La3Cu3Sb4 (I-43d): theory against experiment

### Lattice thermal conductivity at 300 K
| source | value | notes |
|---|---|---|
| Boltzmann equation in r2SCAN | 2.42 W/(m K) | calculated |
| lab | 2.5 W/(m K) | thermal conductivity, 300 K, less the electrons' part |

### Lattice constant a
| source | value | notes |
|---|---|---|
| DFT-PBEsol | 9.747 Å | calculated |
| DFT-r2SCAN | 9.888 Å | calculated |
| lab | 9.83 Å | - |